Within DFT (PBEsol), Sc2Zr3S7 (space group P-1) is found to have a density of 4.23 g/cm³ and a states at Fermi level of 0.39 per eV per atom.
Within PET-OMat-S+D3(BJ) (machine-learned potential), an atomically thin sheet of 3R-molybdenum(IV) selenide (5 layers) is found to have a cleavage energy of 0.53 J/m2.
Within DFT (PBE), Cs2ClBr (space group P4mm) is found to have a computed band gap of 4.41 eV.
KIrTe₂ (space group R3̄m) (temperature: 300) was studied in self-consistent phonons (a learned potential corrected by r²SCAN+rVV10, on DFT's structure as the potential relaxed it when warm), where its lowest static frequency in the superlattice at 300 K by SCPH in a potential corrected to r2SCAN equals 26 cm⁻¹, its static frequency of the softest mode that doubles the cell at 300 K by SCPH in a potential corrected to r2SCAN equals 26 cm⁻¹, its static frequency of the lowest optical mode at Γ at 300 K by SCPH in a potential corrected to r2SCAN equals 90 cm⁻¹, its static frequency of the lowest optical mode at Γ, if it's polar, at 300 K by SCPH in a potential corrected to r2SCAN equals 90 cm⁻¹, its anharmonicity σ at 300 K by SCPH in a potential corrected to r2SCAN+rVV10 equals 0.18 and its volume at 300 K by SCPH in a potential corrected to r2SCAN equals 27.95 Å³ per atom.
Li2Ba (space group P63/mmc) was studied in r2SCAN meta-GGA, where its density equals 2.36 g/cm³, its cohesive energy equals 1.73 eV/atom and its states at Fermi level equals 0.55 per eV per atom.
PtGeO₂ (space group R3̄m) was studied in DFT (PBEsol) (remark: without LO-TO splitting), where its top optical phonon equals 523 cm-1.
Pd4GeSi3 (space group Pm) was studied in SevenNet-l3i5 (machine-learned potential), where its lowest optical phonon at the zone centre (negative if imaginary) equals 59.97 cm⁻¹.
In experiments on unstrained SiC (6H, P63mc), the electron mass is 0.61 m_e. Within DFT (PBEsol), 6H-carborundum (+3% uniaxial strain along [0001], other dimensions held) is found to have a mean electron mass of 0.67 m_e.
LaCuSiH (space group P3m1) was studied in r²SCAN+rVV10, where its energy of formation equals -0.59 eV/atom.
PtSn3SiO4 (space group R3m) was studied in r²SCAN+rVV10, where its net moment equals 0.00 μB/atom.
Within DFT (PBEsol), cubic rhenium(VI) oxide (at 15 GPa) is found to have a lowest optical phonon at the zone centre (negative if imaginary) of 359.6 cm⁻¹.
As measured, Mo3Si (Pm-3n) has a Debye temperature of 560 K (polycrystal, calorimetric, low-temperature specific heat). Cr3Si-type trimolybdenum silicide was studied in DFT (PBEsol), where its longitudinal speed of sound in a polycrystal equals 7.065 km/s, its transverse speed of sound in a polycrystal equals 3.911 km/s and its elastic Debye temperature equals 533.2 K.
Within PBE+D3(BJ), MgCdS₂ (space group P3m1) is found to have a computed band gap of 2.01 eV.
Within r²SCAN, of the electrons alone, at long wavelengths, Ba4Ti3O10 (space group Fmm2) is found to have a refractive index of 2.234 and a birefringence of 0.058.
Within PBE, for the best-conducting or the mean polarisation, LiMg₂Sn₂ (space group I4/mmm) (wavelength: 300, thickness: 10) is found to have an energy of the lowest plasmon for the best-conducting or the mean polarisation of 12.17 eV.
As measured, TaAl3 (I4/mmm) has a band gap of 0 eV (metallic, no gap). TaAl₃ (tantalum trialuminide) (space group P4/mmm) was studied in r2SCAN meta-GGA, where its computed band gap equals 0.00 eV.
Within mBJ, antiperovskite Ti₃AlN (+3% uniaxial strain along [110], other dimensions held) is found to have a computed band gap of 0.00 eV.
LiBa2AuP2 (space group P-6m2) was studied in HSE06 hybrid DFT, where its computed band gap equals 0.38 eV.
LiPtBe2 (space group Fm-3m) was studied in r2SCAN meta-GGA, where its net moment equals 0.00 μB/atom.
Li3CuCl4 (space group I-42m) was studied in r2SCAN meta-GGA, where its density equals 2.34 g/cm³, its energy above competing phases equals 18 meV/atom and its cohesive energy equals 3.41 eV/atom.
Experiment gives unstrained Al (fcc, Fm-3m) a density of 2.7 g/cm³. Within DFT (PBEsol), alpha-aluminium (-1% uniaxial strain along [001]) is found to have a density of 2.786 g/cm³, a mean distance to the nearest neighbour of 2.827 Å, a shortest distance from Al to its first shell of neighbours of 2.827 Å, a longest distance from Al to its first shell of neighbours of 2.845 Å and a mean transverse strain of 0.241 %.
Ni2SbTe3 (space group P21) was studied in r²SCAN+rVV10, where its energy of formation equals -0.20 eV/atom.
RhSb (space group P63/mmc) was studied in r2SCAN meta-GGA, where its energy of formation equals -0.52 eV/atom.
Within r2SCAN meta-GGA, Ba₂CrCd₂Sb₂O₂ (space group I4/mmm) is found to have a net moment of 0.00 μB/atom.
Experimentally, unstrained AlSb (sphalerite, F-43m) has a = 6.136 Å (298 K). Experimentally, unstrained AlSb (zincblende, F-43m) has a density of 4.3 g/cm³ (300 K). AlSb (space group F-43m) (+0.75% uniaxial strain along [111]) was studied in DFT (PBEsol), where its lattice constant a equals 6.164 Å, its density equals 4.218 g/cm³, its mean distance to the nearest neighbour equals 2.667 Å, its shortest distance from Sb to its first shell of neighbours equals 2.667 Å, its longest distance from Sb to its first shell of neighbours equals 2.675 Å and its mean transverse strain equals -0.165 %.
Within TASK, B1 calcium monoselenide (-3% biaxial strain in the (001) plane, other dimensions held) (remark: doubtful) is found to have a mean electron mass of 0.37 m_e.
When AgAlTe2 (I-42d) is measured, the band gap is 2.27 eV. chalcopyrite silver aluminum ditelluride was studied in PBE0, where its computed band gap equals 2.72 eV.
Within r2SCAN meta-GGA, LiMo₂O₄ (space group R3m) (remark: the magnetic order is undecided) is found to have a net moment of 0.00 μB/atom.
NaBaLaH₆ (space group P3) was studied in r²SCAN with spin-orbit coupling, where its spin splitting at the conduction edge in r2SCAN equals 12 meV, its share of the valence edge's spins on one axis in r2SCAN equals 100 %, its spin splitting at the valence edge in r2SCAN equals 2 meV, its Rashba coefficient of the valence edge in r2SCAN equals 0.10 eV Å and its valley splitting of the valence edge in r2SCAN equals 0.000 meV.
Experiment gives CaO (Fm-3m) at ambient pressure a volume of 13.91 Å³/atom (diffraction). Within DFT (PBEsol), rocksalt calcia (space group Fm3̄m) (at 5 GPa) is found to have a volume of 13.0 Å³/atom.
Within DFT (PBEsol), Nb₂CN (space group P3m1) is found to have a volume of 13.4 Å³/atom.
Within MACE-MPA-0+D3(BJ) (machine-learned potential), In₆P₃As₂Sb (space group P3m1) (-0.5% biaxial strain in the (0001) plane) is found to have an energy relative to the unstrained cell of 0.484 meV/atom and a mean in-plane stress, positive in tension of -0.558 GPa.